First-principles data

compound; symmetry; system; functional; remark; result; measured
SrO (100) [Fm-3m]/GaAs (100) [F-43m]; -; -; r2SCAN+rVV10 with HSE06 band edges; -; "valence-band edge of SrO above that of GaAs -2.59 eV; conduction-band edge of SrO above that of GaAs 0.874 eV"; -
orthorhombic CaVO3; Pnma, #62; -; r2SCAN+U; -; "thermal pressure coefficient along the a axis at 300 K 5.1 MPa/K; thermal pressure coefficient along the b axis at 300 K 2.5 MPa/K; c-axis thermal pressure coefficient at 300 K 5.6 MPa/K"; -
BaSm2PtO5; P4/mbm, #127; Pt antisite on the Sm site; r2SCAN with HSE06 band edges; -; "number of unpaired electrons outside 4f shells in charge state +1 0.00; number of unpaired electrons outside 4f shells in charge state -1 0.00; number of unpaired electrons outside 4f shells in charge state -2 1; number of unpaired electrons outside 4f shells in charge state -3 0.00"; -
MgHfPt6; P4/mmm; -; r2SCAN meta-GGA; -; "R(450 nm) 65 %; R(550 nm) 57 %; R(633 nm) 54 %; R(650 nm) 54 %"; -
Mo2As3; C2/m; -0.8% biaxial strain in the (001) plane; r2SCAN meta-GGA; -; "cell length a 13.30 Å; b 3.248 Å; c-axis lattice parameter 9.656 Å; ρ_calc 8.033 g/cc; avg. NN distance rNN 2.503 Å; shortest Mo–X distance (X in the first shell) 2.500 Å"; Mo2As3 (C2/m): b = 3.235, c = 9.643 Å (quoted from ICSD 43184, on the paper's own axes)
Ag2SiS3; Cc, #9; hole-type charge carriers; HSE06 + SOC; -; "900 K Seebeck coefficient when doped to 1e+18 carriers per cubic centimeter 801 uV/K; 900 K Seebeck coefficient when doped to 1e+19 carriers per cubic centimeter 602 uV/K; 900 K Seebeck coefficient when doped to 1e+20 carriers per cubic centimeter 404 uV/K; 900 K Seebeck coefficient when doped to 1e+21 carriers per cubic centimeter 204 uV/K"; -
CaMgF4; C2/c; -; r2SCAN meta-GGA; -; electron effective mass m* 0.58 m₀; -
zinc-blende AlAs; -; at 600 K; r2SCAN meta-GGA; -; "median mean free path (MFP) of heat-conducting phonons 160 nm; median speed of heat-carrying phonons 3.2 km s⁻¹; τ_median of heat-conducting phonons 43 ps"; -
ZnBe2Te3; Cc, #9; -; r2SCAN meta-GGA; -; "maximum thickness-shear-mode (TSM) coupling coefficient k² 0.9 %; highest transverse thin-film piezoelectric coefficient e31,f 0.19 C/m2; maximum thin-film energy harvesting figure of merit 0.4 GPa"; -
Rb3Ba2USe6; C2/m, #12; -; r2SCAN+rVV10; -; "average QTAIM atomic volume of Rb 30.2 Å^3; average QTAIM atomic volume of Ba 28.5 Å^3; average QTAIM atomic volume of U 20.1 Å^3; average QTAIM atomic volume of Se 42.2 Å^3"; -
BaLaCuO3; Cmcm, #63; (130)-oriented surface, outermost layer O, subsurface CuO2, from the bulk band edges; HSE06 hybrid DFT; -; surface ionization potential (IP) 4.67 eV; -
Sm5Bi4Te; I4/m, #87; -; r2SCAN+rVV10; 100% if the elements aren't told apart; percentage area of the main crystallographic form in the equilibrium habit 67 %; -
KHo2CuSe4; Cmcm, #63; -; r2SCAN+rVV10 and r2SCAN; -; "electron Fröhlich coupling constant 1.99; electron polaron binding energy Ep 43 meV; polaron mass for electrons 1.0 m₀; Fröhlich polaron coupling constant for holes 1.83; hole polaron binding energy 40 meV; polaron effective mass mp* (holes) 0.87 m₀"; -
SrCuAs2; Cmcm, #63; -; r2SCAN meta-GGA; -; "Sr 4d partial density of states at the Fermi level per eV per Sr atom 0.13; Cu 3d partial density of states at the Fermi level per eV per Cu atom 0.14; As 4s partial density of states at the Fermi level per eV per As atom 0.033; As 4p partial density of states at the Fermi level per eV per As atom 0.36"; -
Hf3O3N2; Cmcm; -; DD-r2SCANH with spin-orbit coupling; -; difference between the lowest direct and fundamental band gaps (E_dir − Eg) in DD-r2SCANH 0.16 eV; -
CuGaGeS4; I-4; holes; r2SCAN + SOC; -; "300 K Seebeck coefficient when doped to 1e+18 carriers per cubic centimeter 709 uV/K; 300 K Seebeck coefficient when doped to 1e+19 carriers per cubic centimeter 511 uV/K; 300 K Seebeck coefficient when doped to 1e+20 carriers per cubic centimeter 316 uV/K; 300 K Seebeck coefficient when doped to 1e+21 carriers per cubic centimeter 142 uV/K"; -
YGa5Al; P4/mmm; -; r2SCAN meta-GGA; -; "electric field gradient Vzz at Y 1.32 ×10²¹ V/m²; (Vxx − Vyy)/Vzz at the Y site 0.00; electric field gradient Vzz at Al -0.81 ×10²¹ V/m²; (Vxx − Vyy)/Vzz at the Al site 0.00; modulus of the aluminum nuclear quadrupole coupling e²Qq/h 2.88 MHz; max. NQR freq. (Al) 0.863 MHz"; -
CrTi3P4; P2/m, #10; -; HSE06 hybrid DFT; not the ground state; calculated Eg 0.00 eV; -
Sr3MgPtO6; R-3c, #167; N incorporated on the O sublattice; HSE06 hybrid DFT; -; "trap level Et − Ev (0/+) 0.86 eV; trap depth Ec − Et (0/+) 3.63 eV; trap level Et − Ev (-/0) 2.07 eV; trap depth Ec − Et (-/0) 2.42 eV"; -
tetragonal PtS; -; on the r2SCAN structure; CAM-B3LYP; -; calculated Eg 4.46 eV; band gap 0.64 eV (thermal gap)
SrCaFe2O5; Pna21, #33; -; r2SCAN+U shifted to the HSE06 gap; -; "photon energy at which the direct absorption coefficient reaches 1 μm⁻¹ 3.58 eV; calculated absorption edge offset above Eg 0.32 eV; photon energy at which the direct absorption coefficient reaches 10 μm⁻¹ 4.27 eV; direct-transition absorption coefficient α(589 nm) 0.00 per μm; theoretical maximum power conversion efficiency of a 0.5 μm thick solar cell from direct absorption 1.1 %"; -
Ti2V3C4; C2/m, #12; -; r2SCAN meta-GGA; -; worst-axis ρ0λ 20.5 ×10⁻¹⁶ Ω m²; -
BaSi2; P6/mmm; -; DFT (PBEsol); -; "elastic stiffness constant C33 98.85 GPa; elastic stiffness constant C44 49.55 GPa; Voigt-Reuss-Hill Poisson ratio ν_VRH 0.282; polycrystalline longitudinal elastic wave velocity vl 4.639 km s⁻¹; isotropic aggregate VS 2.557 km s⁻¹; Debye temperature ΘD from the average sound velocity 292.8 K"; BaSi2 (Pnma): longitudinal speed of sound 4.1 km/s (measured sound velocity), Debye temperature 260 K
YSc4Sb5; Immm, #71; -; r2SCAN+rVV10; -; "ε′(633 nm) 7.8; optical dielectric constant (imaginary part, 633 nm) 15"; -